DFT results

Calculations on Al2Ho3 (P42/mnm) with DFT (r2SCAN) (remark: 4f moments left out) yield a volume dependence of the magnetic moment, ∂ln m/∂ln V of 0.21 and a B of 64.4 GPa.
Calculations on MnGd2N3 (Immm) with r²SCAN shifted to the HSE06 gap yield a n(0) of 3.38, an electronic dielectric constant of 11.4, an optical constant n at 589 nm of 3.55, a long-wavelength birefringence of 0.687, an optical birefringence at 589 nm of 0.972 and a photon energy at which the direct absorption coefficient reaches 1 μm⁻¹ of 1.30 eV.
Calculations on TiBi2O5 (Pnma) with DFT (r2SCAN) yield a theoretical density of 7.41 g cm⁻³.
Calculations on V2Rh3Pt3 (Pm) with DFT (r2SCAN) yield an elastic tensor component C46 of -1.2 GPa.
With HSE06 with spin–orbit coupling, we obtain for holes in Cd4Te3Se (P-43m) a Seebeck coefficient S at T = 900 K and doping concentration 1e+18 cm⁻³ of 626 μV K⁻¹, a Seebeck coefficient S at T = 900 K and doping concentration 1e+19 cm⁻³ of 430 μV K⁻¹, a Seebeck coefficient S at T = 900 K and doping concentration 1e+20 cm⁻³ of 240 μV K⁻¹ and a Seebeck coefficient S at T = 900 K and doping concentration 1e+21 cm⁻³ of 95 μV K⁻¹.
With SOGGA, we obtain for MgHfZrPd (P4mm) a density of states within about 0.4 eV of the Fermi energy of 0.582 states/eV per atom.
With DFT (r2SCAN), we obtain for NiZn4Se5 (P1) a ratio of bulk modulus to shear modulus of 2.52, a longitudinal wave speed cL of 4.29 km s⁻¹, a transverse sound velocity of 2.19 km s⁻¹, a mean sound velocity vm of 2.45 km s⁻¹, a characteristic Debye temperature Θ of 259 K and a minimum lattice contribution to the thermal conductivity of 0.61 W m⁻¹ K⁻¹.
With r²SCAN+U+rVV10, we obtain for CoNaKBr4 (P21/m) a magnetization M of 0.00 μ_B/atom.
Calculations on K on Ba's site in BaAl(BO3)F2 (P-62c) (in the growth that favours it most) with r²SCAN with HSE06 band edges (remark: further charges may be stable) yield a defect formation energy at mid-gap of -0.47 eV.
Calculations on Ge substituting for Sn (Ge_Sn) in SnTe (Pnma) (1 in 16) with HISS yield a calculated width of the largest electronic gap close to EF of 0.761 eV and a calculated E_LUMO − E_HOMO of 0.761 eV. In the lab, undoped SnTe (Fm-3m) shows a band gap of 0.2 eV.
Calculations on InNiY (P-62m) with DFT (r2SCAN) yield a ρph(300 K) along the best-conducting direction (r2SCAN, SOC-corrected where applicable) of 27.74 micro-ohm cm.
With DFT (r2SCAN), we obtain for WAlInO6 (P-31c) a conduction-band effective mass of 1.10 m_e.
With hybrid DFT (HSE06), we obtain for ScNbSn (P4/nmm) a lowest zone-center optical phonon frequency (negative if imaginary) of 82.47 cm-1.
Calculations on a crystalline W3Hf gate electrode on a-ZrO2, with 2 O/nm² at the interface with r²SCAN with HSE06 band edges (remark: a learned potential made the glass; doubtful) yield a p-type Schottky barrier height of 3.917 eV.
Calculations on Pd7ScBa2P3 (I-4m2) with DFT (r2SCAN) yield a N(EF) of 0.36 per eV per atom.
With DFT (r2SCAN), we obtain for ScZrCSe (P-6m2) a reflectance at 450 nm of 40 %, a reflectance at 550 nm of 42 %, a reflectance at 633 nm of 38 % and a reflectance at 650 nm of 40 %.